DFT results

[r2SCAN meta-GGA] La2AgAl2 (C2/m): incompressibility = 49 GPa
[r2SCAN meta-GGA] AlInV4C2 (P-6m2): incompressibility = 174 GPa
[r2SCAN+rVV10] MnSrGe (P4/nmm): incompressibility = 49 GPa
[r2SCAN meta-GGA] NbFeIr2 (P4/mmm): incompressibility = 266 GPa
[PET-OMAD-S (machine-learned potential)] CsRbCd2SbAs (P1): incompressibility = 20 GPa
[r2SCAN meta-GGA] pseudowollastonite (CaSiO3) (C2/c): incompressibility = 89 GPa [experimental value: CaSiO3 (perovskite, Pm-3m): bulk modulus 232 GPa (298 K, isothermal)]
[r2SCAN+rVV10] GaHg2KS4 (I222): incompressibility = 29 GPa
[r2SCAN meta-GGA] V5B6 (Cmmm): incompressibility = 291 GPa
[r2SCAN meta-GGA] Zn5Ir2Sr (Immm): incompressibility = 50 GPa
[HSE06+D3] gamma-Ni2SiO4 (remark: D3 may have made this false): incompressibility = 244 GPa [experimental value: bulk modulus 233 GPa (single crystal, single-crystal X-ray compression)]
[HSE06 hybrid DFT] CuMg3Ba4 (P4/mmm): incompressibility = 17 GPa
[PET-MAD-S 1.6 (machine-learned potential)] Cu2AlGaTe4 (I-4), 1 + 1 superlattice: incompressibility = 52 GPa
[r2SCAN+U] La2Cu2O5 (Cc): incompressibility = 140 GPa
[r2SCAN meta-GGA] TaMg2N3 (C2/m): incompressibility = 200 GPa
[r2SCAN meta-GGA] Ag2SrSiSeS3 (P1): incompressibility = 48 GPa
[r2SCAN+U] Cr2O3 (R-3c): incompressibility = 233 GPa [experimental value: bulk modulus 238 GPa (eskolaite, isothermal)]